With PET-OMAD-S (machine-learned potential), we obtain for ZrNi2Si2 in I4/mmm an arithmetic mean of the Voigt and Reuss shear moduli of 66.99 GPa, a VRH Young's modulus of 177.3 GPa, an elastic stiffness constant C11 of 231.2 GPa, an elastic stiffness constant C12 of 105.7 GPa, an elastic stiffness constant C13 of 148.0 GPa and an elastic stiffness constant C33 of 259.6 GPa.
Calculations on WMo in Cmmm with WC yield a density of states N(E) averaged over approximately EF ± 0.2 eV of 0.546 states/eV per atom, a mean carrier speed at the Fermi energy of 7.828 10⁵ m/s, an orientationally averaged unscreened plasma frequency of 8.165 eV and a direction-averaged ρλ of 6.877 10⁻¹⁶ Ω m².
When Mo (Im-3m) is measured, the volume is 15.57 Å³/atom (diffraction). Calculations on bcc Mo with EAM (force field) yield a mean atomic volume of 15.6 Å³ per atom.
With r²SCAN fit to orders, Monte Carlo, we obtain for KCr5O2N4 in P-3m1 (transition: Curie) a Curie temperature from energy mapping of 440 K.
With PBEsol, we obtain for Li2AlZn in F-43m (superlattice, 1/1 stacking) a D_calc of 3.044 g/cc, a mean distance to the closest neighbouring atom of 2.660 angstrom, a lattice parameter a of 6.143 angstrom, an Al–neighbour distance averaged over the 8 closest atoms of 2.660 angstrom and a Zn–neighbour distance averaged over the 8 closest atoms of 2.660 angstrom.
In the lab, BeTe (zinc blende (B3), F-43m) at ambient pressure shows a bulk modulus of 66.8 GPa (powder, 300 K). With PET-OMAD-S (machine-learned potential), we obtain for BeTe in F-43m (at 2 GPa) a bulk modulus B0 of 66 GPa.
With r²SCAN+U, we obtain for Ra3CoO4 in C2/c a D_calc of 8.18 g/cc.
Calculations on Ti3TaC4 in Pm-3m with r2SCAN yield a net magnetic moment μ of 0.00 Bohr magnetons per atom.
In experiments on ZrO2 (P42/nmc), the thermal conductivity is 2.5 W/(m K) (tetragonal, ceramic, 293 K, Y2O3-stabilised (Y-TZP)) and the thermal conductivity is 2.3 W/(m K) (TZP ceramic). Calculations on t-ZrO2 with PBEsol yield a lowest Γ-point phonon frequency excluding acoustic modes (imaginary reported as negative) of 115.1 1/cm, a Tr(κL)/3 at 300 K of 5.521 W/m-K, a lattice contribution to the thermal conductivity normal to the c axis at 300 K of 6.149 W/m-K, a κL along the c axis at 300 K of 4.264 W/m-K and an orientation-averaged phonon thermal conductivity at 300 K for isotopically pure material of 5.541 W/m-K.
When Sr2GaTaO6 (phase not stated) is measured, the static permittivity is 27 (ceramic, microwave frequency). Calculations on Sr2GaTaO6 in I4/m with r2SCAN yield a static dielectric constant ε0 of 26.4.
With GFN1-xTB (tight binding), we obtain for MoW7 in Im-3m a mean atomic volume of 17.2 Å³ per atom.
With r2SCAN, we obtain for RbSi3As3 in Cmc21 (NSP calculation) a D_calc of 3.46 g/cc and a cohesive energy of 3.65 eV atom⁻¹.
With r²SCAN+rVV10, we obtain for NaInTa2S4 in R-3m a D_calc of 6.81 g/cc, a signed distance to the hull of all other phases (positive above) of 14 meV per atom, a cohesive energy of 5.30 eV atom⁻¹ and an electronic density of states at the Fermi level N(EF) of 0.22 per eV per atom.
With r²SCAN+rVV10, we obtain for W3Mo2Se6Cl6 in P31m a D_calc of 6.33 g/cc and a cohesive energy of 4.48 eV atom⁻¹.
With PBEsol, we obtain for ZrTi2N3 in P-3m1 an ab-plane electron-phonon resistivity at 300 K of 17.18 μΩ-cm, a c-axis resistivity due to electron-phonon scattering at 300 K of 14.69 μΩ-cm, an e-ph coupling constant of 0.642 and an average distance an electron travels between collisions at 300 K of 4.795 nm.
Calculations on Ga2PN in P-4m2 with PET-MAD-S 1.6 (machine-learned potential) yield a mean atomic volume of 15.5 Å³ per atom.
With r2SCAN, we obtain for Ca2AlAsO6 in P21/c a ΔEf of -2.71 eV atom⁻¹.
Calculations on tetragonal CsPbI3 with r²SCAN+rVV10 yield a calculated energy band gap of 1.72 eV.
With r²SCAN+rVV10, we obtain for MoI3 in P63/mcm a mean atomic volume of 36.1 Å³ per atom.
Calculations on KCo2O3 in P21 with r²SCAN+U yield a D_calc of 4.05 g/cc.
Calculations on zinc-blende SiGe in F-43m (-1% biaxial strain in the (001) plane) with PBE yield a mh* (harmonic average over directions) of 0.153 m_0.
Calculations on sulphotsumoite (Bi3Te2S) with r²SCAN+D3(BJ)-ATM (remark: doubtful: so small a gap may close between the k-points) yield a calculated energy band gap of 0.02 eV.
Calculations on BaCu6P2 in I4/mmm with r²SCAN+rVV10 yield a majority-minus-minority spin polarisation of the current of 0.0 %, a r.m.s. velocity on the Fermi surface of 5.28 10⁵ m/s, a minimum directional plasma frequency of 4.28 eV, an electron mean free path–resistivity product λρ_0 of 13.5 10⁻¹⁶ Ω m², a best-axis ρλ product of 12.9 10⁻¹⁶ Ω m² and a ρλ along the worst axis of 14.8 10⁻¹⁶ Ω m².
Calculations on Th2PbBiPo2 in P-4m2 with r²SCAN+rVV10 yield a ΔEf of -0.88 eV atom⁻¹.
Calculations on BaHgBiF in P4/nmm with r2SCAN yield a D_calc of 8.73 g/cc, a signed distance to the hull of all other phases (positive above) of 49 meV per atom, a cohesive energy of 3.24 eV atom⁻¹ and an electronic density of states at the Fermi level N(EF) of 0.16 per eV per atom.
In experiments on unstrained NbB2 (P6/mmm), the resistivity is 32 μΩ cm (300 K), the resistivity is 12 μΩ cm (295 K, handbook value) and the electron–phonon coupling constant is 0.36 (polycrystal, by McMillan's formula, McMillan formula from calorimetric Tc and Debye temperature). With PBEsol, we obtain for AlB2-type NbB2 in P6/mmm (-0.5% uniaxial strain along [0001]) an ab-plane electron-phonon resistivity at 300 K of 8.548 μΩ-cm, a c-axis resistivity due to electron-phonon scattering at 300 K of 8.102 μΩ-cm, an e-ph coupling constant of 0.686 and an average distance an electron travels between collisions at 300 K of 7.874 nm.
When P4O10 (hexagonal, R3c) is measured, the formation enthalpy is -2984 kJ/mol, or -2.2091 eV/atom (298 K). With PBE, we obtain for P2O5 in I213 a ΔEf of -1.91 eV atom⁻¹.
With the Bethe-Salpeter equation (on r²SCAN's bands), we obtain for Na2O2 in P-62m (gap: G0W0) a BSE binding energy of the lowest singlet exciton of 2.846 eV, an E(first bright exciton) − E(S1) of 2026 meV, an energy difference ΔE between the first non-dark singlet state and the lowest singlet state of 0.000 meV, a total oscillator strength f_tot of the first bright exciton of 0.38 per nm³, an oscillator strength f of the lowest-energy bright exciton, maximized over light polarization of 0.6 per nm³ and an exciton singlet–triplet splitting of 1106.9 meV.
Calculations on w-BN (applied [11-20]–[0001] shear of +0.75%) with WC yield an electron effective mass of 0.41 m_0.
With r2SCAN, we obtain for half-Heusler NbCoSb in F-43m a mean atomic volume of 17.5 Å³ per atom.
With r2SCAN, we obtain for Ti3SnH in P63/mmc a D_calc of 6.04 g/cc, a signed distance to the hull of all other phases (positive above) of 44 meV per atom, a cohesive energy of 4.33 eV atom⁻¹ and an electronic density of states at the Fermi level N(EF) of 0.76 per eV per atom.
Calculations on YAlN2 in P3m1 (-1.5% biaxial strain in the (0001) plane) with GW (G₀W₀@PBE) yield a calculated energy band gap of 2.67 eV.